Computed values

PBEsol+DMFT gives a (11-20) slab of TiTaZnC (R3m, No. 160) (t_film = 4.6 Å) an electronic specific-heat coefficient γ of 10.312 mJ/(mol K²).

PBEsol+DMFT gives Co2AlCu (P4mm, No. 99) an electronic specific-heat coefficient γ of 51.08 mJ/(mol K²).

PBEsol+DMFT predicts that ZrVC (P2_1/m, No. 11) has an electronic specific-heat coefficient γ of 8.097 mJ/(mol K²).

PBEsol+DMFT predicts that CoSi2 (Pnnm, No. 58) has an electronic specific-heat coefficient γ of 3.480 mJ/(mol K²). Experimentally, CoSi2 (Fm-3m) has a Sommerfeld coefficient of 3.69 mJ/(mol K²) (low-temperature specific heat).

PBEsol+DMFT gives Ti2ZnN (P6_3/mmc, No. 194) an electronic specific-heat coefficient γ of 5.240 mJ/(mol K²).

PBEsol+DMFT predicts that a (010) slab of MgRh2Zn3 (P2_1/m, No. 11) (t_film = 8.1 Å) has an electronic specific-heat coefficient γ of 6.876 mJ/(mol K²).

PBEsol+DMFT gives a sheet of NiTa2S6 (C2/m) (2 layers) an electronic specific-heat coefficient γ of 3.681 mJ/(mol K²).

PBEsol+DMFT gives A15 Ti3Ir (+1.5% [110] uniaxial strain) an electronic specific-heat coefficient γ of 13.088 mJ/(mol K²). Experimentally, Ti3Ir (Pm-3n) has a Sommerfeld coefficient of 22.48 mJ/(mol K²) (from the heat capacity, on a polycrystal).

PBEsol+DMFT predicts that HfV2S4Se2 (P-3m1) has an electronic specific-heat coefficient γ of 45.378 mJ/(mol K²).

PBEsol+DMFT gives HfNiBi (F-43m, No. 216) (-1.5% biaxial strain parallel to (110)) an electronic specific-heat coefficient γ of 3.921 mJ/(mol K²).

PBEsol+DMFT predicts that VRhSb (F-43m) (at 2.5 GPa) has an electronic specific-heat coefficient γ of 26.868 mJ/(mol K²).

PBEsol+DMFT gives NiCoO2 (R-3m, No. 166) (+1.2% biaxial strain parallel to (0001)) an electronic specific-heat coefficient γ of 35.716 mJ/(mol K²).

PBEsol+DMFT predicts that Mg3Y3RhAgCu (P-6) has an electronic specific-heat coefficient γ of 18.279 mJ/(mol K²).

PBEsol+DMFT gives CaRh2B2 (Fddd, No. 70) an electronic specific-heat coefficient γ of 2.190 mJ/(mol K²).

PBEsol+DMFT gives TaCr5 (Cmmm, No. 65) an electronic specific-heat coefficient γ of 10.044 mJ/(mol K²).

PBEsol+DMFT predicts that NbAgGe2 (P4/nmm, No. 129) has an electronic specific-heat coefficient γ of 3.880 mJ/(mol K²).

PBEsol+DMFT gives CuNiO2 (R-3m, No. 166) an electronic specific-heat coefficient γ of 36.972 mJ/(mol K²).

PBEsol+DMFT predicts that TaTiCu3Ga (Amm2, No. 38) has an electronic specific-heat coefficient γ of 15.936 mJ/(mol K²).

PBEsol+DMFT gives Sc3IrRuTl (I4/mmm) an electronic specific-heat coefficient γ of 5.406 mJ/(mol K²).

PBEsol+DMFT predicts that Ti3Pb (P6_3/mmc, No. 194) has an electronic specific-heat coefficient γ of 16.280 mJ/(mol K²).

PBEsol+DMFT predicts that WCoPt (Imm2, No. 44) has an electronic specific-heat coefficient γ of 7.371 mJ/(mol K²).

PBEsol+DMFT gives Co2Si (Fm-3m, No. 225) (+2% biaxial (001) strain at constant perpendicular cell length) an electronic specific-heat coefficient γ of 19.281 mJ/(mol K²).

PBEsol+DMFT gives AlMo8 (I4/mmm, No. 139) an electronic specific-heat coefficient γ of 11.961 mJ/(mol K²).

PBEsol+DMFT gives NbCo4Cu (F-43m, No. 216) an electronic specific-heat coefficient γ of 45.210 mJ/(mol K²).